Within DFT-PBE, AgTi2 (I4/mmm) (constrained to the Zr2Ag lattice) (remark: doubtful) is found to have a near-Fermi-level density of states (DOS, window half-width ≈ 0.2 eV) of 0.672 states/eV per atom.

elemental silver (-3% isotropic strain within the (001) plane) was studied in SCC-DFTB (tight binding), where its near-Fermi-level density of states (DOS, window half-width ≈ 0.2 eV) equals 0.336 states/eV per atom, its average Fermi velocity equals 11.69 10⁵ m/s, its E_strain equals 2.700 meV atom⁻¹ and its mean in-plane normal stress in the tension-positive convention equals -1.302 GPa.

Ti3NbN4 (Cmmm) (constrained to the HfTi3N4 lattice) was studied in DFT-PBEsol, where its near-Fermi-level density of states (DOS, window half-width ≈ 0.2 eV) equals 0.434 states/eV per atom.

Within LDA+SOC, RuCu2Al (Fm-3m) (on the lattice of ZrCu2Al) is found to have a near-Fermi-level density of states (DOS, window half-width ≈ 0.2 eV) of 0.717 states/eV per atom and an average Fermi velocity of 3.171 10⁵ m/s.

Within WC, Co6MoTi (P-6m2) is found to have a near-Fermi-level density of states (DOS, window half-width ≈ 0.2 eV) of 0.914 states/eV per atom.

Within DFT-PBEsol, AlB2-type hafnium diboride (P6/mmm) (under uniaxial strain of -2.4% in the [0001] direction) is found to have a near-Fermi-level density of states (DOS, window half-width ≈ 0.2 eV) of 0.105 states/eV per atom, a Drude ħω_p (rms average over x, y and z) of 4.649 eV, an ab-plane unscreened plasma frequency of 4.777 eV, a bare c-axis plasma frequency ω_p,c of 4.382 eV, a bulk resistivity × MFP, directional mean of 21.94 10⁻¹⁶ Ω m² and an ab-plane ρ × λ of 20.51 10⁻¹⁶ Ω m².

B2 PdCu (Pm-3m) was studied in DFT-PBEsol (remark: doubtful), where its near-Fermi-level density of states (DOS, window half-width ≈ 0.2 eV) equals 0.682 states/eV per atom.

TiMoN (I41md) (on the lattice of TiMoC) was studied in DFT-PBEsol, where its near-Fermi-level density of states (DOS, window half-width ≈ 0.2 eV) equals 0.877 states/eV per atom, its Drude ħω_p (rms average over x, y and z) equals 3.629 eV, its ab-plane unscreened plasma frequency equals 3.896 eV, its bare c-axis plasma frequency ω_p,c equals 3.025 eV, its bulk resistivity × MFP, directional mean equals 10.38 10⁻¹⁶ Ω m² and its ab-plane ρ × λ equals 8.993 10⁻¹⁶ Ω m².

Within DFT-PBE, Al3Cu (P63/mmc) is found to have a near-Fermi-level density of states (DOS, window half-width ≈ 0.2 eV) of 0.424 states/eV per atom.

Within DFT-PBEsol, metallic rhodium is found to have a near-Fermi-level density of states (DOS, window half-width ≈ 0.2 eV) of 1.272 states/eV per atom, an average Fermi velocity of 6.198 10⁵ m/s, a Voigt–Reuss–Hill shear modulus of 175.0 GPa, a VRH-averaged elastic modulus E of 438.9 GPa, an elastic stiffness coefficient c11 of 471.1 GPa and an elastic stiffness coefficient c12 of 209.9 GPa. Experiment gives Rh (Fm-3m) a shear modulus of 153 GPa, a Young's modulus of 372 GPa (fcc), a C11 of 412.6 GPa (single crystal, 300 K) and a C12 of 194 GPa (single crystal).

Within r2SCAN+rVV10, Cu3Au-type Cu3Pt (remark: doubtful) is found to have a near-Fermi-level density of states (DOS, window half-width ≈ 0.2 eV) of 0.421 states/eV per atom and an average Fermi velocity of 5.606 10⁵ m/s.

ZrSiO (P4/nmm) was studied in DFT-PBE, where its near-Fermi-level density of states (DOS, window half-width ≈ 0.2 eV) equals 0.187 states/eV per atom.

Within DFT (LDA), aluminium is found to have a near-Fermi-level density of states (DOS, window half-width ≈ 0.2 eV) of 0.379 states/eV per atom and an average Fermi velocity of 15.00 10⁵ m/s.

Within DFT (LDA), δ-CuTi is found to have a near-Fermi-level density of states (DOS, window half-width ≈ 0.2 eV) of 1.132 states/eV per atom and an average Fermi velocity of 4.008 10⁵ m/s.

Within PW91, rock-salt hafnium monocarbide is found to have a near-Fermi-level density of states (DOS, window half-width ≈ 0.2 eV) of 0.142 states/eV per atom.

Within DFT-PBEsol, B2 RuZr is found to have a near-Fermi-level density of states (DOS, window half-width ≈ 0.2 eV) of 0.298 states/eV per atom, a Drude ħω_p (rms average over x, y and z) of 4.926 eV and a bulk resistivity × MFP, directional mean of 15.92 10⁻¹⁶ Ω m².

FePt (I41/amd) was studied in DFT (LDA), where its near-Fermi-level density of states (DOS, window half-width ≈ 0.2 eV) equals 0.916 states/eV per atom, its average Fermi velocity equals 2.992 10⁵ m/s, its spin polarization P close to the Fermi level equals -53.20 % and its maximum spin magnetic moment on a single atom equals 2.830 Bohr magnetons. Measurements on FePt (CuAuI type, P4/mmm) find an ordered moment of 2.8 μB (for Fe, 300 K, atomically ordered).

ReC2 (P63/mmc) was studied in DFT (r2SCAN), where its near-Fermi-level density of states (DOS, window half-width ≈ 0.2 eV) equals 0.386 states/eV per atom, its Drude ħω_p (rms average over x, y and z) equals 7.567 eV, its ab-plane unscreened plasma frequency equals 7.311 eV, its bare c-axis plasma frequency ω_p,c equals 8.054 eV, its bulk resistivity × MFP, directional mean equals 6.702 10⁻¹⁶ Ω m² and its ab-plane ρ × λ equals 7.172 10⁻¹⁶ Ω m².

Al5Pt (P4/mmm) was studied in DFT-PBEsol, where its near-Fermi-level density of states (DOS, window half-width ≈ 0.2 eV) equals 0.397 states/eV per atom.

Within revPBE, NbWHfC3 (P3m1) is found to have a near-Fermi-level density of states (DOS, window half-width ≈ 0.2 eV) of 0.347 states/eV per atom.

B20 PtAl (P213) (at 7.5 GPa) was studied in LAK, where its near-Fermi-level density of states (DOS, window half-width ≈ 0.2 eV) equals 0.177 states/eV per atom.

Within DFT-PBEsol, NbC (P63/mmc) is found to have a near-Fermi-level density of states (DOS, window half-width ≈ 0.2 eV) of 0.480 states/eV per atom, a Voigt–Reuss–Hill shear modulus of 147.9 GPa, a VRH-averaged elastic modulus E of 383.8 GPa, an elastic stiffness coefficient c11 of 564.4 GPa, an elastic stiffness coefficient c12 of 176.6 GPa and an elastic stiffness coefficient c13 of 198.8 GPa. Experimentally, NbC (Fm-3m) has a shear modulus of 167 GPa (average shear modulus) and a Young's modulus of 580 GPa.

AuAg2 (R-3m) was studied in DFT (r2SCAN), where its near-Fermi-level density of states (DOS, window half-width ≈ 0.2 eV) equals 0.259 states/eV per atom, its average Fermi velocity equals 13.51 10⁵ m/s, its Drude ħω_p (rms average over x, y and z) equals 8.729 eV, its ab-plane unscreened plasma frequency equals 9.115 eV, its bare c-axis plasma frequency ω_p,c equals 7.899 eV and its bulk resistivity × MFP, directional mean equals 8.985 10⁻¹⁶ Ω m².

AgAl4 (I4/mmm) (on the lattice of CuAl4) was studied in DFT-PBE, where its near-Fermi-level density of states (DOS, window half-width ≈ 0.2 eV) equals 0.309 states/eV per atom.

Within DFT-PBEsol, gadolinium dicarbide (I4/mmm) (remark: not the ground state) is found to have a near-Fermi-level density of states (DOS, window half-width ≈ 0.2 eV) of 0.337 states/eV per atom, an average Fermi velocity of 6.799 10⁵ m/s, a spin polarization P close to the Fermi level of -29.72 % and a maximum spin magnetic moment on a single atom of 6.736 Bohr magnetons.

Within DFT (r2SCAN), titanium monocarbide (Fm-3m) (constrained to the ZrC lattice) is found to have a near-Fermi-level density of states (DOS, window half-width ≈ 0.2 eV) of 0.150 states/eV per atom and an average Fermi velocity of 6.132 10⁵ m/s.

Within SCAN, WGeC2 (P-4m2) is found to have a near-Fermi-level density of states (DOS, window half-width ≈ 0.2 eV) of 0.455 states/eV per atom and an average Fermi velocity of 5.806 10⁵ m/s.

Within PW91, beta-lithium aluminide (uniaxial [111] strain of +3%, laterally clamped) is found to have a near-Fermi-level density of states (DOS, window half-width ≈ 0.2 eV) of 0.175 states/eV per atom, an average Fermi velocity of 5.744 10⁵ m/s, a Drude ħω_p (rms average over x, y and z) of 3.027 eV, a bare c-axis plasma frequency ω_p,c of 3.497 eV, a bulk resistivity × MFP, directional mean of 35.80 10⁻¹⁶ Ω m² and an ab-plane ρ × λ of 44.62 10⁻¹⁶ Ω m².

B2 RuTi ((110) biaxial strain, ε_∥ = +3%, ε_⊥ = 0) was studied in DFT-PBEsol, where its near-Fermi-level density of states (DOS, window half-width ≈ 0.2 eV) equals 0.257 states/eV per atom, its average Fermi velocity equals 6.847 10⁵ m/s, its Drude ħω_p (rms average over x, y and z) equals 4.525 eV, its bulk resistivity × MFP, directional mean equals 16.51 10⁻¹⁶ Ω m², its E_strain equals 39.25 meV atom⁻¹ and its mean in-plane normal stress in the tension-positive convention equals 13.85 GPa.

TaWTiC (P-6m2) was studied in LAK, where its near-Fermi-level density of states (DOS, window half-width ≈ 0.2 eV) equals 0.739 states/eV per atom.

lutecium (P63/mmc) ((0001) biaxial strain, ε_∥ = +3%, ε_⊥ = 0) was studied in DFT-PBE, where its near-Fermi-level density of states (DOS, window half-width ≈ 0.2 eV) equals 1.766 states/eV per atom, its average Fermi velocity equals 2.874 10⁵ m/s, its E_strain equals 19.67 meV atom⁻¹ and its mean in-plane normal stress in the tension-positive convention equals 3.283 GPa.

WTiN (P3m1) was studied in DFT-PBE, where its near-Fermi-level density of states (DOS, window half-width ≈ 0.2 eV) equals 0.399 states/eV per atom and its average Fermi velocity equals 5.437 10⁵ m/s.